Formula; Symmetry; Case; Theory; Remark; Result; expt.
NaPb2VF8; P-1, no. 2; -; r2SCAN+U; -; "electron density-of-states effective mass 22 m0; effective density of states at the conduction band edge at 300 K 2.5e+21 per cm³; energy offset of the next same-spin conduction band 1.17 eV; m*_DOS,h 20 m0; effective density of states for holes at T = 300 K 2.2e+21 per cm³; energy separation to the next valence band of the same spin 0.04 eV"; -
MgTeO4; P2/c, no. 13; -; r2SCANh; -; formation energy per atom -1.77 eV/atom; -
delafossite ScCuO2; R-3m, no. 166; biaxially strained by +1.5% in the (11-20) plane; DFT-r2SCAN; -; "energy relative to the unstrained structure 6.014 meV atom⁻¹; mean in-plane normal stress in the tension-positive convention 4.978 GPa"; -
K2AgAuO2; C2/m, no. 12; -; DFT-PBEsol; -; bulk modulus B0 15 GPa; -
NiSbO2; C2221; +2% uniaxial strain along [100]; MACE-MPA-0 (machine-learned potential); doubtful: it relaxed to a cell whose proportions differ from the given one's by over 8%; "energy relative to the unstrained structure 0.732 meV atom⁻¹; longitudinal stress in uniaxial tension (+) or compression (−) 0.705 GPa"; -
K2LiScI5Br; Cm, no. 8; -; DFT (LDA); doubtful: it includes the strain energy of another functional's geometry; formation energy per atom -1.69 eV/atom; -
Cs2CeF6; P-3m1, no. 164; -; DFT-r2SCAN; -; "E_above_hull 0.0 meV atom⁻¹; cohesive energy 4.79 eV/atom; mass density 4.62 g/cm3"; -
BaAg(CO3)2; C2/c, no. 15; -; DFT-r2SCAN; -; net spin moment 0.00 μB per atom; -
Na2USiO6; I41/acd, no. 142; -; DFT-r2SCAN; -; "electron density-of-states effective mass 47 m0; effective density of states at the conduction band edge at 300 K 8.1e+21 per cm³; energy difference between the first and second conduction bands 0.00 eV; effective mass (holes) 7.3 m0; m*_DOS,h 8.4 m0; effective density of states for holes at T = 300 K 6.1e+20 per cm³"; -
LaNiRu2Ga4; R-3m, no. 166; -; DFT-r2SCAN; -; "real relative permittivity (n² − k²) at 633 nm -0.38; absorptive part ε2 of the complex permittivity for 633 nm light 15"; -
Fr3MoCl6; P-31c, no. 163; -; r2SCAN + spin-orbit coupling; -; "orbital contribution to the Mo magnetic moment with spins oriented along the c axis -0.061 μ_B; orbital magnetic moment of molybdenum with spins along [1 −1 0] -0.059 μ_B"; -
Sn2AuI7; P-1; -; MACE-MPA-0+D3(BJ) (machine-learned potential); -; "G_VRH 6.93 GPa; Young's modulus (Voigt–Reuss–Hill average) 17.78 GPa; largest normal-mode wavenumber at the simulation cell's Brillouin-zone center 171.1 cm-1; Poisson's ratio (Voigt–Reuss–Hill average) 0.282; polycrystalline P-wave velocity 1.981 km/s; aggregate shear-wave velocity VS 1.091 km/s"; -
V2O5; C2/m, no. 12; electrons in the conduction band; r2SCAN + spin-orbit coupling; -; "600 K Seebeck coefficient when doped to 1e+18 carriers per cubic centimeter -726 uV/K; 600 K Seebeck coefficient when doped to 1e+19 carriers per cubic centimeter -527 uV/K; 600 K Seebeck coefficient when doped to 1e+20 carriers per cubic centimeter -331 uV/K; 600 K Seebeck coefficient when doped to 1e+21 carriers per cubic centimeter -148 uV/K"; -
CuN2F2; C2/m, no. 12; -; DFT-HSE06; -; calculated smallest direct band-gap energy Eg,dir 4.94 eV; -
trigonal Te; P3121, no. 152; tellurium 3d5/2 core state; DFT-HSE06; -; binding energy relative to the valence band maximum 569.78 eV; -
MoP on H-terminated diamond(111); -; -; DFT-r2SCAN; -; interfacial energy 0.62 J m⁻²; -
AgCuIn2Te4; I-42m, no. 121; -; HSE06 + spin-orbit coupling; -; "thermoelectric power of the undoped crystal parallel to the a axis at 300 K -615 uV/K; thermoelectric power of the undoped crystal parallel to the a axis at 600 K -315 uV/K; thermoelectric power of the undoped crystal parallel to the a axis at 900 K -222 uV/K; undoped thermopower at 300 K with ∇T along c -599 uV/K; undoped thermopower at 600 K with ∇T along c -292 uV/K; undoped thermopower at 900 K with ∇T along c -192 uV/K"; -
B2 MnZn; -; -; DFT (LDA); -; mean atomic volume 12.1 Å³ per atom; volume 14.47 Å³/atom (diffraction)
CuMg2Co3O8; R3m, no. 160; -; r2SCAN+U; -; "electron density-of-states effective mass 11 m0; effective density of states at the conduction band edge at 300 K 8.8e+20 per cm³; energy offset of the next same-spin conduction band 0.07 eV; absolute energy difference between the majority- and minority-spin conduction band edges 1.91 eV; effective mass (holes) 5.7 m0; m*_DOS,h 5.2 m0"; -
ordered Ti2Sn0.5Si0.5C; P-6m2, no. 187; -; DFT-r2SCAN; -; N(EF) 0.41 per eV per atom; -
Y15Si9C; P63mc, no. 186; -; DFT-r2SCAN; -; bulk modulus 71.2 GPa; -
zinc-blende CdS; -; -; DFT-r2SCAN; -; bulk modulus B0 60 GPa; CdS (P63mc): bulk modulus 61.5 GPa
Hf2Nb2Zn; I4/mmm, no. 139; -; DFT-r2SCAN; -; "ωp (E ∥ a) 5.9 eV; c-axis plasma frequency 3.4 eV"; -
CaIn2S4; Cccm, no. 66; electrons in the conduction band; HSE06 + spin-orbit coupling; -; "300 K Seebeck coefficient when doped to 1e+18 carriers per cubic centimeter -352 uV/K; 300 K Seebeck coefficient when doped to 1e+19 carriers per cubic centimeter -178 uV/K; 300 K Seebeck coefficient when doped to 1e+20 carriers per cubic centimeter -123 uV/K; 300 K Seebeck coefficient when doped to 1e+21 carriers per cubic centimeter -39 uV/K"; -